First-principles data

| Compound | Method | Volume [Å³/atom] | experiment |
|---|---|---|---|
| gadolinium aluminate perovskite | BEEF-vdW | 10.7 | volume = 10.38 Å³/atom (295 K, diffraction) |